Simulation summary

GeSi2C2 (No. 160)
functional: LDA
density of states within about 0.2 eV of the Fermi level: 0.121 states/eV per atom

Hf3SSe2Te3 (No. 156)
functional: rev-vdW-DF2
density of states within about 0.2 eV of the Fermi level: 0.196 states/eV per atom

Mg2Hf4CN (No. 164)
functional: PBEsol
density of states within about 0.2 eV of the Fermi level: 0.592 states/eV per atom
shear modulus (Hill average): 65.40 GPa
Young's modulus (Hill average): 163.8 GPa
elastic constant C11: 242.3 GPa
elastic constant C12: 61.03 GPa
elastic constant C13: 50.14 GPa

Cu5Al (Cmmm)
functional: r2SCAN
density of states within about 0.2 eV of the Fermi level: 0.286 states/eV per atom

TiAg (Pmma), +2.4% biaxial strain in the (010) plane, other dimensions held
functional: LAK
density of states within about 0.2 eV of the Fermi level: 0.715 states/eV per atom
mean Fermi velocity: 3.983 10⁵ m/s
spin polarisation near the Fermi level: 0.18 %
largest spin moment on one atom: 1.060 μB

ZrTiAu (I4mm)
functional: r2SCAN
remark: doubtful: the average over energy may be far from the value at the Fermi level itself, and can even change the other way
density of states within about 0.2 eV of the Fermi level: 0.501 states/eV per atom

Co2TiAl intermetallic (No. 123)
functional: optB88-vdW
density of states within about 0.2 eV of the Fermi level: 0.633 states/eV per atom
mean Fermi velocity: 2.921 10⁵ m/s
spin polarisation near the Fermi level: 28.49 %
largest spin moment on one atom: 0.446 μB
measured: Co2TiAl (Fm-3m): ordered moment 0.35 μB (for Co)

lanthanum manganese iron silicide LaMnFeSi2 (No. 119), (100) surface, 4.0 Å thick film
functional: PBEsol
remark: doubtful
density of states within about 0.2 eV of the Fermi level: 1.070 states/eV per atom

HfCu4Zn4 intermetallic (No. 139), (110) surface, 11.9 Å thick film
functional: LDA
density of states within about 0.2 eV of the Fermi level: 0.447 states/eV per atom

tin arsenide SnAs (No. 107), (100) surface, 7.9 Å thick film
functional: PBEsol
density of states within about 0.2 eV of the Fermi level: 0.589 states/eV per atom

IrNi3 intermetallic (No. 12)
functional: vdW-DF-C09
density of states within about 0.2 eV of the Fermi level: 1.573 states/eV per atom
mean Fermi velocity: 2.163 10⁵ m/s
spin polarisation near the Fermi level: -14.62 %
largest spin moment on one atom: 0.543 μB

lanthanum silver mercury silicide LaAg2HgSi (No. 107)
functional: r2SCAN
density of states within about 0.2 eV of the Fermi level: 0.403 states/eV per atom